DFT results

formula, space group, method, Ce(III) luminescence Stokes shift (est.) [eV], predicted full width at half maximum of each of the two Ce³⁺ emission sub-bands at 300 K [meV]
Gd2ZrO5, "P21/c, #14", an estimate of Ce³⁺'s light (r2SCAN+U ΔSCF and a learned potential's force constants), 0.31, 250
La2Zr2O7, Fd-3m, an estimate of Ce³⁺'s light (r2SCAN+U ΔSCF and a learned potential's force constants), 0.14, 154
Sr3Ga2N4, "Pnna, #52", an estimate of Ce³⁺'s light (r2SCAN+U ΔSCF and a learned potential's force constants), 0.26, 206
Cs2KLaH6, "Fm-3m, #225", an estimate of Ce³⁺'s light (r2SCAN+U ΔSCF and a learned potential's force constants), 0.24, 310
Sr3CaHfO6, "R-3c, #167", an estimate of Ce³⁺'s light (PBEsol ΔSCF and a learned potential's force constants), 0.25, 202
N-wollastonite (YSiO2N), "C2/c, #15", an estimate of Ce³⁺'s light (PBEsol ΔSCF and a learned potential's force constants), 0.16, 167